Formula & Space group & Case & experiment & Functional & Lowest optical phonon at the zone centre (negative if imaginary) [cm⁻¹] & Resistivity from phonons at 300 K (in the basal plane) [μΩ cm] & Resistivity from phonons at 300 K (along c) [μΩ cm] & Electron-phonon coupling constant λ & Electrons' mean free path at 300 K [nm] \\
\hline
diyttrium carbide & R3̄m, no. 166 & [0001] axis strained uniaxially by +1.5% & unstrained Y2C (R-3m): resistivity = 217 μΩ cm (polycrystal, 300 K), resistivity = 446 μΩ cm (293 K) & GGA-PBEsol & 134.6 & 35.84 & 105.7 & 0.285 & 4.558 \\